DFT results

cubic MnSrO₃(211) slab; DFT-r2SCAN; workfunction: 4.78 eV
chalcopyrite GaCuS₂; HSEsol; computed E_gap: 2.20 eV; vs experiment: band gap = 2.44 eV (chalcopyrite)
Mo₂PuRbO₈ [P3̄m1, #164]; r²SCAN shifted to the HSE06 gap; computed optical absorption onset relative to E_g: 0.16 eV; direct absorption onset at α = 10 μm⁻¹: 2.96 eV; direct optical absorption coefficient α at λ = 589 nm: 0.00 per μm; maximum theoretical PV efficiency for a 0.5-micrometer-thick absorber (direct absorption only): 8.5 %
WMnO₄ [Cmcm, #63]; DFT-HSE06; maximum absolute site-projected moment within Mn spheres: 4.21 μ_B; vs experiment: WMnO4 (P2/c): ordered moment = 4.6 μB (for Mn, at a low temperature, by neutron powder diffraction, on a polycrystal)
TaYN₂ [Pnma, #62]; DFT-r2SCAN; atomic volume: 12.5 Å³/atom
Na₂HfP₂O₈ [P3̄, #147]; DFT-r2SCAN; hafnium 5d occupation number per atom: 1.7; centre of gravity of the occupied Hf 5d states with respect to the top of the valence band: -3.98 eV; phosphorus 3p occupation number per atom: 1.1; centre of gravity of the occupied P 3p states with respect to the top of the valence band: -4.78 eV; oxygen 2p occupation number per atom: 5.0; centre of gravity of the occupied O 2p states with respect to the top of the valence band: -2.48 eV
AlKCs₂As₂ [Ibam, #72]; r²SCAN+rVV10; energy above the ground-state hull: 0.0 meV per atom; crystal binding energy relative to isolated atoms: 2.76 eV atom⁻¹; density: 3.97 g/cc
Pb2InTaO6 [C2/m]; DFT-r2SCAN; atomic volume: 13.7 Å³/atom